First-principles data

- BaSr2MnBr8 (P2/m): r²SCAN+U+rVV10 mean electron mass 0.45 m_e
- orthorhombic CuMgVO₄ (No. 63), F_O, 8g site at (0.25, 0.02, 0.25), under growth conditions most favorable to the defect: r²SCAN with HSE06 band edges (remark: further charges may be stable) formation energy with Fermi level at valence band top (charge +1) 0.18 eV, formation energy with Fermi level at valence band top (charge 0) 1.62 eV, formation energy with Fermi level at valence band top (charge -1) 5.13 eV
- rhombohedral CaPt₆Al₁₂ (No. 166): r2SCAN electrons per atom (filled shells, Pt 5d) 9.0, band centre from the Fermi level (filled shells, Pt 5d) -4.64 eV, electrons per atom (filled shells, Al 3p) 2.2, band centre from the Fermi level (filled shells, Al 3p) -4.16 eV
- monoclinic ZrTiPt₂Sn₂ (No. 6): r2SCAN calculated least direct gap with spin-orbit coupling 0.96 eV
- hexagonal YNi₃Be₂ (No. 191): r2SCAN colour CIELAB (L*) 84, colour CIELAB (a*) 1, colour CIELAB (b*) 18, colour CIELAB (C*) 18
- CaCu3O4 (Pm-3n), (110) surface, ending in half a plane of CuO2 over Cu, from the bulk band edges: HSE06 surface ionization energy 6.49 eV
- cubic NbRhSb (No. 216): r2SCAN highest mode slope 2.8 cm-1/GPa, highest mode Gruneisen parameter 2.21, least Gruneisen parameter of modes from 50 cm-1 2.01, bulk modulus 163 GPa
- orthorhombic IrPdSi₂ (No. 26): PET-OMat-S (machine-learned potential) lowest optical phonon at the zone centre (negative if imaginary) 81.56 cm⁻¹
- MoAlB MAB phase: r2SCAN (remark: metallic, and in good metals electrons carry most of the heat) electronic thermal conductivity by Wiedemann Franz at 300 K 34 W/(m K), bulk over shear modulus 1.46, longitudinal sound speed 8.20 km/s, transverse sound speed 4.91 km/s, mean sound speed 5.43 km/s, Debye temperature 716 K, minimum lattice thermal conductivity 2.0 W/(m K); vs observed: mean speed of sound 5.364 km/s (layered orthorhombic MoAlB, ceramic, 300 K, resonant ultrasound spectroscopy), Debye temperature 675.7 K (layered orthorhombic MoAlB, ceramic, calorimetric, relaxation calorimetry)
- tetragonal Ce₃Pu₂O₉ (No. 119): r²SCAN+U energy of formation -3.66 eV/atom
- monoclinic NaZrPO₅ (No. 15): PBEsol bulk modulus 75 GPa
- orthorhombic RhCuGa₂ (No. 67), (001) slab, top layer Ga, then Rh: r2SCAN work function 4.95 eV